DFT results

r2SCAN run on β-Pd3Mg (Pm-3m) finished: bulk modulus B = 143 GPa
SevenNet-0 (machine-learned potential) run on MnPd2 intermetallic (C2/m) (remark: not the ground state) finished: bulk modulus B = 107 GPa
PET-OMat-S (machine-learned potential) run on Hf2ZrScAl6 intermetallic (C2) finished: bulk modulus B = 101 GPa
PBEsol run on delta-tungsten mononitride (P-6m2) finished: bulk modulus B = 409 GPa [measured: bulk modulus 342 GPa (powder, hydrostatic volume compression)]
r2SCAN run on La4YMg3 (P4/mmm) finished: bulk modulus B = 33 GPa
MS2 run on sillenite-type TiBi12O20 finished: bulk modulus B = 60 GPa
r2SCAN run on VAs2 (vanadium diarsenide) (C2/m) finished: bulk modulus B = 130 GPa
r2SCAN run on Hf6Os7Al16 intermetallic (Fm-3m) finished: bulk modulus B = 176 GPa
SevenNet-0 (machine-learned potential) run on manganese vanadium iron silicide MnVFeSi (F-43m), superlattice with a 1 + 1 repeat (remark: not the ground state) finished: bulk modulus B = 163 GPa
r2SCAN run on Mn5Co6Si (Immm) finished: bulk modulus B = 215 GPa
r2SCAN run on Sc12Co6Te (Im-3) finished: bulk modulus B = 77 GPa
r2SCAN run on tantalum ruthenium silicide Ta2Ru3Si2 (R3m) finished: bulk modulus B = 249 GPa